α-alane (AlH3), (0001)-plane biaxial strain: +1.5%, cell clamped out of plane by HSE06@PBE → calculated direct gap Eg,dir 3.641 eV [measured: unstrained AlH3 (R-3c): optical gap = 3.72 eV (powder, UV-vis diffuse reflectance absorption edge)]